Computed values

intermetallic La2InSn8 (space group P4/mmm) / r²SCAN / energy above hull: 88 meV/atom / cohesive energy: 3.64 eV/atom / states at Fermi level: 0.52 per eV per atom / unenhanced Sommerfeld coefficient: 13.5 mJ/(mol K²) / density: 7.01 g/cm³ / formation energy with spin-orbit coupling: -0.336 eV/atom
intermetallic SrMg6Ni6 (space group Immm) / r²SCAN / energy above hull: 97 meV/atom / cohesive energy: 3.13 eV/atom / states at Fermi level: 0.59 per eV per atom / unenhanced Sommerfeld coefficient: 18.1 mJ/(mol K²) / density: 4.74 g/cm³
Cu5Ge4 (copper germanide) (space group C2) / r²SCAN / energy above hull: 110 meV/atom / cohesive energy: 3.78 eV/atom / states at Fermi level: 0.32 per eV per atom / unenhanced Sommerfeld coefficient: 6.84 mJ/(mol K²) / density: 7.65 g/cm³
intermetallic ZrPt3Zn2 (space group P-3m1) / r²SCAN / energy above hull: 78 meV/atom / cohesive energy: 5.06 eV/atom / states at Fermi level: 0.33 per eV per atom / unenhanced Sommerfeld coefficient: 4.74 mJ/(mol K²) / density: 14.07 g/cm³ / formation energy with spin-orbit coupling: -0.754 eV/atom
EuGa2Si2O8 (space group P-3) / r²SCAN / energy above hull: 1 meV/atom / cohesive energy: 5.81 eV/atom / states at Fermi level: 0.08 per eV per atom / unenhanced Sommerfeld coefficient: 2.6 mJ/(mol K²) / density: 4.28 g/cm³
ZrIrAs (zirconium iridium arsenide) (space group Imm2) / r²SCAN / energy above hull: 68 meV/atom / cohesive energy: 6.22 eV/atom / states at Fermi level: 0.33 per eV per atom / unenhanced Sommerfeld coefficient: 2.34 mJ/(mol K²) / density: 11.42 g/cm³ / formation energy with spin-orbit coupling: -0.989 eV/atom
PtSbS (space group Pca21) / r²SCAN / energy above hull: 37 meV/atom / cohesive energy: 4.18 eV/atom / states at Fermi level: 0.23 per eV per atom / unenhanced Sommerfeld coefficient: 1.62 mJ/(mol K²) / density: 9.25 g/cm³ / formation energy with spin-orbit coupling: -0.432 eV/atom; vs measured: PtSbS (P213): Sommerfeld coefficient 4.23 mJ/(mol K²) (from 2 to 4.5 K, from the heat capacity, on a polycrystal)
intermetallic Y2Ni15Cu2 (space group R-3m) / r²SCAN / energy above hull: 17 meV/atom / cohesive energy: 4.68 eV/atom / states at Fermi level: 1.05 per eV per atom / unenhanced Sommerfeld coefficient: 47.3 mJ/(mol K²) / density: 8.40 g/cm³
Ni3CuC (nickel copper carbide) (space group Pm-3m) / r²SCAN / energy above hull: 120 meV/atom / cohesive energy: 4.97 eV/atom / states at Fermi level: 0.56 per eV per atom / unenhanced Sommerfeld coefficient: 6.60 mJ/(mol K²) / density: 8.18 g/cm³
intermetallic YZnAl2 (space group Cmcm) / r²SCAN / energy above hull: 111 meV/atom / cohesive energy: 3.59 eV/atom / states at Fermi level: 0.60 per eV per atom / unenhanced Sommerfeld coefficient: 5.64 mJ/(mol K²) / density: 4.52 g/cm³
intermetallic NiAu5Zn4 (space group P4/mmm) / r²SCAN / energy above hull: 47 meV/atom / cohesive energy: 2.92 eV/atom / states at Fermi level: 0.32 per eV per atom / unenhanced Sommerfeld coefficient: 7.7 mJ/(mol K²) / density: 14.22 g/cm³ / formation energy with spin-orbit coupling: -0.167 eV/atom
CrVSe4 (chromium vanadium selenide) (space group P2/m) / r²SCAN+rVV10 / energy above hull: 46 meV/atom / cohesive energy: 3.99 eV/atom / states at Fermi level: 0.16 per eV per atom / unenhanced Sommerfeld coefficient: 2.28 mJ/(mol K²) / density: 5.55 g/cm³
La4RhSi3 (space group Pmm2) / r²SCAN / energy above hull: 69 meV/atom / cohesive energy: 5.18 eV/atom / states at Fermi level: 0.75 per eV per atom / unenhanced Sommerfeld coefficient: 14.08 mJ/(mol K²) / density: 6.04 g/cm³
intermetallic BaMg2Zn2Sn2 (space group R-3m) / r²SCAN / energy above hull: 91 meV/atom / cohesive energy: 2.48 eV/atom / states at Fermi level: 0.21 per eV per atom / unenhanced Sommerfeld coefficient: 3.43 mJ/(mol K²) / density: 5.26 g/cm³ / formation energy with spin-orbit coupling: -0.352 eV/atom
HfMnGa2 (space group P4/mmm) / r²SCAN / energy above hull: 51 meV/atom / cohesive energy: 4.20 eV/atom / states at Fermi level: 0.36 per eV per atom / unenhanced Sommerfeld coefficient: 3.40 mJ/(mol K²) / density: 9.44 g/cm³ / formation energy with spin-orbit coupling: -0.378 eV/atom
intermetallic ScNbFe2 (space group Fm-3m) / r²SCAN / energy above hull: 173 meV/atom / cohesive energy: 4.90 eV/atom / states at Fermi level: 0.62 per eV per atom / unenhanced Sommerfeld coefficient: 5.88 mJ/(mol K²) / density: 6.96 g/cm³